Computed values

Fe2MnAl in P4/mmm was studied in r²SCAN, where its magnetic moment on the iron atom equals 2.64 μB, its magnetic moment on the manganese atom equals 3.10 μB and its magnetic moment on the aluminum atom equals -0.15 μB. Ta6MnFe5 in Immm was studied in r²SCAN, where its shear modulus equals 86.5 GPa, its Young's modulus of elasticity equals 229 GPa, its Poisson ratio (ν) equals 0.33, its crystal density equals 13.7 g/cm³, its inverse volume compressibility equals 219 GPa and its Ranganathan–Ostoja-Starzewski anisotropy index equals 0.03. Zr2Ru6B in Fm-3m was studied in r²SCAN, where its g(E_F) equals 0.98 per eV per atom. Within HSE, RbBeAs in P-6m2 (remark: without LO-TO splitting) is found to have an ω_max(Γ) of 538 1/cm. Within r²SCAN, ScNb3(PO4)6 in R3 is found to have a calculated band gap of 3.5 eV. C6H14Fe2N4O4Se2 in P-1 was studied in r²SCAN+rVV10, where its harmonic average of the effective mass of holes over crystal directions equals 2.115 m_e. Within r²SCAN, SrMnIrSi2 in I-4m2 is found to have an interband contribution to ε_2 at 3 eV of 11 and an interband contribution to ε_2 at 5 eV of 6.3. Within GGA-PBEsol, 2H-SiC (biaxial ε_∥ = +1.6%, (11-20) plane) is found to have a lowest zone-center optical phonon frequency (negative if imaginary) of 252.6 1/cm, a mean high-frequency relative permittivity of 7.238 and a directionally averaged long-wavelength refractive index of 2.690. Measurements on unstrained SiC (2H, P63mc) find a refractive index of 2.6686 (at 500 nm). Measurements on unstrained SiC (P63mc) find an electronic permittivity of 6.51 (in the basal plane, long-wavelength limit of Cauchy fit to measured indices).